Calculated properties

We ran r2SCAN on Pt9Ga2Sn (P4/mmm) and found that its Vzz(Ga) is -0.48 ×10²¹ V/m², its asymmetry parameter η of the Ga EFG tensor is 0.00, its abs(CQ) for Ga is 1.99 MHz, its maximum gallium nuclear quadrupole resonance (NQR) frequency is 0.994 MHz, its Vzz(Sn) is 2.86 ×10²¹ V/m² and its asymmetry parameter η of the Sn EFG tensor is 0.00.
When SrB4O7 (Pmn21) is calculated with an optimally tuned hybrid with spin-orbit coupling, the theoretical VBM–CBM gap is 11.01 eV. Experimentally, it has an optical gap of 10.33 eV (orthorhombic Pmn21, optical absorption edge).
We ran PBEsol on AlGa3N4 (I-42m) and found that its lowest zone-center optical phonon frequency (negative if imaginary) is 201.1 cm⁻¹, its average high-frequency dielectric constant is 5.559, its zero-frequency electronic refractive index (directional average) is 2.358 and its extraordinary minus ordinary refractive index is -0.002.
When a film of Al3Sc(111) on BaO-terminated BaZrO3(001) (cubic perovskite structure) is calculated with r2SCAN+rVV10 (remark: this method failed its lab check), the interfacial work of separation is 0.84 J/m^2, the W_adh (upper limit 2 × metal surface energy) is 0.84 J/m^2 and the contact angle is 116 degrees.
We ran r2SCAN on glassy B26Co60Y14 (remark: a learned potential made the glass) and found that its volumetric mass density is 7.042 g/cm3 and its formation energy E_f is -0.086 eV per atom.
When BaRhNbO6 (C2) is calculated with r2SCAN, the electron density-of-states effective mass is 12 mₑ, the Nc at room temperature is 1.1e+21 per cm³, the E(next same-spin CB) − E(lowest CB) is 0.02 eV, the effective mass of a hole (m*h) is 17 mₑ, the hole DOS mass mdh is 11 mₑ and the VB effective density of states at room temperature is 8.8e+20 per cm³.
We ran r2SCAN on Hf2Cu3Au (P4mm) and found that its μ0M is 0.067 T and its spin polarization of the density of states at the Fermi level is 1 %.
We ran r2SCAN on ScFePt2 (P4/mmm) and found that its largest local spin moment inside an integration sphere is 3.05 μB.